Simulation summary

crystal; space group; theory; remark; compression modulus [GPa]; lab value
C₃H₉N₉O₂; #4; r2SCAN+rVV10; -; 21; -
BaYSe₂F; #123; HSE; -; 59; -
ScSn₂; #63; HSEsol; -; 75; -
TiVGeC; #187; r²SCAN; -; 176; -
LaPd4Pt; Cmmm; PET-OMat-S (machine-learned potential); -; 131; -
Cs₂Sn(NH₂)₆; #147; r2SCAN+rVV10; -; 18; -
C₄H₄O₂; #2; r2SCAN+rVV10; -; 13; -
TiAl2Si; I-4m2; MACE-MPA-0 (machine-learned potential); -; 118; -
discandium carbide (Sc₂C); #164; r²SCAN; -; 82; -
iron monoaluminide (FeAl); #123; r²SCAN; -; 110; FeAl (Pm-3m): bulk modulus = 152 GPa
Ca₅Pd₂; #15; r²SCAN; -; 32; -
dimolybdenum pentoxide (Mo₂O₅); #82; r2SCAN+U; -; 144; -
TiPt₄Zn₂Ga; #123; r²SCAN; -; 200; -
HfZrN2; P63/mmc; GGA-PBEsol; -; 270; -
PaGe; #194; r²SCAN; -; 92; -
Ca₃In₂Si₄; #12; r²SCAN; -; 52; -
Ti8Al4CN3; P-3m1; r²SCAN; -; 162; -
Sr₂CuS₂O; #71; MACE-MPA-0 (machine-learned potential); -; 61; -
Y₂MnNi₃Ge₄; #21; r²SCAN; doubtful: a missing or small moment may come from starting with too little spin, or none; 131; -
FeVO₃; #2; r2SCAN+U; -; 162; -
NbPd₄Pt₄; #139; r²SCAN; -; 228; -
V₆Ga₂N; #139; r²SCAN; -; 176; -
Ta₃Nb₄Au; #47; r²SCAN; -; 192; -
Y₂AlSi; #38; GGA-PBEsol; -; 81; -